Calculated properties

crystal  space group  case  functional  remark  result  experimental value
CaTaNb2O8  Cmmm  -  r²SCAN  -  imaginary dielectric function ε_2 (interband only) at 3 eV 0.03; imaginary dielectric function ε_2 (interband only) at 5 eV 6.3  -
Lu5Si3  P63/mcm  -  r²SCAN  -  imaginary dielectric function ε_2 (interband only) at 3 eV 13; imaginary dielectric function ε_2 (interband only) at 5 eV 7.5  -
a-HfSiO₄ covered by Al₃Ga  -  -  r2SCAN with HSE06 band edges  a learned potential made the glass; doubtful  φ_Bp 4.76 eV  -
La₂Rh₃Ga  R-3m  -  r²SCAN  -  real part of the dielectric function at 633 nm 2.3; ε″(633 nm) 27  -
GaZrSbO₆  P4₂nm  -  r²SCAN  -  r2SCAN band gap without spin-orbit coupling 3.32 eV  -
Ca₆Cu₂Sn₇  C2/m  -  r²SCAN  -  rms displacement u_rms of Ca along [100] at T = 298 K 0.106 Å; Ca rms displacement from equilibrium along b, ⟨u_b²⟩^(1/2), at 298 K 0.106 Å; rms thermal displacement of Ca atoms parallel to c at 298 K 0.110 Å; rms displacement u_rms of Cu along [100] at T = 298 K 0.117 Å; Cu rms displacement from equilibrium along b, ⟨u_b²⟩^(1/2), at 298 K 0.118 Å; rms thermal displacement of Cu atoms parallel to c at 298 K 0.104 Å  -
Sr₃Au₄In₇  C2/m  -  r²SCAN  -  plasma energy ħω_p 3.95 eV; r.m.s. Fermi speed 5.95 ×10⁵ m/s; ρλ 20.7 ×10⁻¹⁶ Ω m²; minimum plasma frequency 3.00 eV; largest intraband plasma frequency 4.94 eV; ρλ product along the best axis 13.5 ×10⁻¹⁶ Ω m²  -
Th₂SbN₂  I4/mmm  -  r²SCAN  -  density of states at the Fermi level 0.18 per eV per atom  -
BaLa3Mn4O12  Im-3m  -  r2SCAN+U  -  PDOS(E_F) of barium 5d orbitals per eV per atom of Ba 0.002; PDOS(E_F) of lanthanum 5d orbitals per eV per atom of La 0.002; PDOS(E_F) of lanthanum 4f orbitals per eV per atom of La 0.001; PDOS(E_F) of manganese 3d orbitals per eV per atom of Mn 0.21; PDOS(E_F) of oxygen 2p orbitals per eV per atom of O 0.052  -
NiRu2  P-3m1  -  r²SCAN  -  average volume per atom 12.7 A^3/atom  -
In₂Ga₂N₃As(0 1 0)  Cm  film thickness 8.5 Å  GGA-PBEsol  -  calculated band gap 0.23 eV  -
zinc(II) oxide (ZnO)  Pnma  -  r2SCAN+rVV10  -  average volume per atom 11.9 A^3/atom  ZnO (P63mc): volume = 11.80 Å³/atom (diffraction)
BeAl₂S₄  I-4  -  r²SCAN  -  average volume per atom 19.1 A^3/atom  -
SrCu₂P₄  Fddd  -  r²SCAN  -  PDOS(E_F) of strontium 4d orbitals per eV per atom of Sr 0.082; PDOS(E_F) of copper 3d orbitals per eV per atom of Cu 0.054; PDOS(E_F) of phosphorus 3p orbitals per eV per atom of P 0.13  -
Mg2GeTe4  Pnma  -  r²SCAN  -  enthalpy of formation -0.60 eV/atom  -
LuYAsTe  R3m  -  r2SCAN+rVV10  -  average volume per atom 25.7 A^3/atom  -
AgAlTe2  Pmn21  -  PET-OMat-S (machine-learned potential)  -  average volume per atom 31.9 A^3/atom  AgAlTe2 (I-42d): volume = 29.31 Å³/atom (diffraction)
AgSeO₃  P2₁/m  -  r2SCAN+rVV10  -  electric field gradient (EFG) V_zz at silver nuclei -3.77 ×10²¹ V/m²; quadrupole asymmetry parameter for silver 0.38; electric field gradient (EFG) V_zz at selenium nuclei -20.1 ×10²¹ V/m²; quadrupole asymmetry parameter for selenium 0.04  -
EuZn₂Sn₂  P4/nmm  -  r²SCAN  -  ρλ product along the least favorable axis 255 ×10⁻¹⁶ Ω m²  -
rhombohedral B4C  R-3m  (0001) surface  r²SCAN  -  surface energy 3.01 J m⁻²  -
tribarium phosphate (Ba₃(PO₄)₂)  R-3m  O self-interstitial (Oᵢ)  r2SCAN with HSE06 band edges  -  no-phonon line energy for electron trapping by the defect in charge state 0 3.76 eV; classical electron capture barrier for charge state 0 0.00 eV  -
Ag₂CdSiTeS₃  Cm  -  r2SCAN with spin–orbit coupling  The undoped crystal's own electrons and holes change the coefficient by 10 μV/K or more up to 10¹⁸ per cm³ at 900 K, and the second set's often at heavier doping and lower temperature too. Those values hang on the gap, and on giving electrons and holes the same relaxation time. r2SCAN usually makes a gap too narrow. HSE06 gives these bands a gap of 1.49 eV  Seebeck coefficient S of the undoped material in its most conductive direction at 600 K -219 μV/K; Seebeck coefficient S of the undoped material in its most conductive direction at 900 K -134 μV/K; thermopower S at 600 K (undoped, direction of second-highest electrical conductivity) -710 μV/K; thermopower S at 900 K (undoped, direction of second-highest electrical conductivity) -486 μV/K; undoped Seebeck coefficient along the third-best conducting direction at 600 K -650 μV/K; undoped Seebeck coefficient along the third-best conducting direction at 900 K -458 μV/K  -
Sc₂CrNi₉  P4/mmm  -  r²SCAN  -  magnetic moment 0.09 μB per atom  -
In  I4/mmm  -  r²SCAN  -  crystallographic density D_x 7.25 g cm⁻³  density = 7.31 g/cm³ (face-centred tetragonal, 293 K)